DFT results

Calculations on delta-gallium monoselenide (P6_3mc) (ε_[11-20] = -2%, uniaxial) with RS-DDH yield a calculated Eg of 2.06 eV. When GaSe (P63mc) is measured, the band gap is 2.3 eV (film, 3 layers, 77 K, scanning tunnelling spectroscopy).

With DFT-r2SCAN, we obtain for SrMgLaIn (P4mm) a ρλ perpendicular to the c-axis of 26.12 10⁻¹⁶ Ω m² and a c-axis resistivity scaling figure of merit (ρ0λ) of 29.45 10⁻¹⁶ Ω m².

With DFT-r2SCAN, we obtain for Sc3MgN (Cm) an intraband plasma frequency of 1.59 eV, a Fermi-surface rms average of vF of 1.66 ×10⁵ m/s, a resistivity–mean free path product (ρλ) of 34.7 ×10⁻¹⁶ Ω m², a plasma frequency along the direction where it is lowest of 0.76 eV, a maximum plasma energy ħω_p of 2.22 eV and a resistivity × MFP along the best axis of 20.0 ×10⁻¹⁶ Ω m².

Calculations on pavonite (AgBi3S5) with DFT-r2SCAN yield a shear elastic modulus of 16.6 GPa, an elastic modulus of 44.2 GPa, a Poisson's ratio of 0.33, a theoretical density of 6.60 g/cm³, a modulus of hydrostatic compression of 41.3 GPa and a universal anisotropy index (5G_V/GR + KV/KR − 6) of 1.8. Experiment gives it a density of 6.79 g/cm³ (pavonite, X-ray density from cell).

With DFT-r2SCAN, we obtain for CoNiInBi (Pmn2_1) a density of electronic states g(E) within roughly 0.4 eV on either side of the Fermi level of 0.740 states/eV per atom.

With r²SCAN+rVV10, we obtain for KAg2BiCl6 (R3) a K 3p electron count per atom (filled states) of 6.0, an occupied K 3p band center relative to the valence band maximum of -12.62 eV, an Ag 4d electron count per atom (filled states) of 9.9, an occupied Ag 4d band center relative to the valence band maximum of -1.91 eV, a Bi 6s electron count per atom (filled states) of 2.0 and an occupied Bi 6s band center relative to the valence band maximum of -9.93 eV.

Calculations on KCaBiCl6 (P-31c) with r²SCAN+rVV10 yield an energy above the convex hull of 21 meV/atom, a cohesive energy of 3.51 eV/atom, a theoretical density of 2.96 g/cm³ and a ΔEf with SOC of -1.953 eV/atom.

Calculations on the (001) surface of wolframite InTaO4 (P2/c) (ending in O over O and InTa, from the bulk band edges) with DFT-r2SCAN yield a surface electron affinity of 3.30 eV.

Calculations on VNi (P2_1/m) (ε_[010] = +1.6%, uniaxial) with HSE12s yield a lowest optical phonon frequency at Γ (imaginary shown as negative) of 16.72 cm-1.

With rVV10, we obtain for W2MnSe4Te2 (P3m1) (remark: not the ground state) a heat of formation of -0.28 eV/atom.

With DFT-r2SCAN, we obtain for HgGa2SeS3 (P1) an energy above the convex hull of 3 meV/atom, a cohesive energy of 3.16 eV/atom, a theoretical density of 5.16 g/cm³ and a ΔEf with SOC of -0.661 eV/atom.

Calculations on Sr2Ca2Sb2Se (I4/mmm) with BEEF-vdW yield a CBM effective mass of 0.30 m_e.

Calculations on the Zr_{U} defect in UWB4 (Cmmm) (site fraction 1/4) with DFT-HSE06 (remark: doubtful) yield a net spin magnetisation per cell of 5.16 Bohr magnetons.

Calculations on the Fe6Al2B(11-20) surface (P-62m) (terminated by 2 Fe, with Al2B beneath) with DFT-r2SCAN yield a work function Φ of 3.93 eV.

Calculations on Rb3Na2UF9 (P-3m1) with r²SCAN+U yield a magnetization of 0.086 T.

With r²SCAN+U, we obtain for K3TlCo2F9 (P-3m1) a magnitude of ms(Tl) with SOC of 0.19 Bohr magnetons and a magnitude of ms(Co) with SOC of 2.57 Bohr magnetons.

With DFT-r2SCAN, we obtain for a (001) film of Rh3Ni4 (about 12 Å thick ({100} on the underlying cubic axes), with Co for the outermost Rh) a density of electronic states g(E) within roughly 0.2 eV on either side of the Fermi level of 1.214 states/eV per atom, a spin polarization ratio near the Fermi energy of -71.73 % and a maximum local spin moment of 2.092 Bohr magnetons.

Calculations on Cu2MnCr3S8 (Pmna) with DFT-r2SCAN yield a worst-axis ρ0λ of 50.6 ×10⁻¹⁶ Ω m² and a spin polarization P of the electric current of 72 %.

Calculations on Ba2CdZnO2Se2 (P3m1) with DFT-r2SCAN yield an electron density-of-states effective mass of 0.25 m_e, a CB effective density of states at 300 K of 3.2e+18 cm⁻³, an energy offset of the second conduction band from the first of 0.39 eV, a hole mass of 1.1 m_e, a m*_DOS,h of 2.2 m_e and an effective density of states at the valence band edge at 300 K of 8.2e+19 cm⁻³.

Calculations on NaSnBr3 (Cmc21) with DFT (LDA) yield a hole eff. mass (directional harmonic avg.) of 1.185 m_e.

With DFT-HSE06, we obtain for C13H15NO6 (P-1) a calculated direct gap Eg^dir of 3.87 eV and a calculated fundamental gap including spin–orbit effects of 3.70 eV.

With DFT-r2SCAN, we obtain for Sr2P3 (Pnna) a real part of the relative permittivity at 633 nm of 6.9 and an ε2 at 633 nm of 6.9.

Calculations on the Ca_{Sr} defect in SrPd2InSi (P4/nmm) (with 12.5% calcium) with DFT-HSE06 yield a density of electronic states g(E) within roughly 0.4 eV on either side of the Fermi level of 0.424 states/eV per atom.

Calculations on Ga4SiO4 (I-4) with SCAN+rVV10 yield a volume of 15.4 Å³ per atom.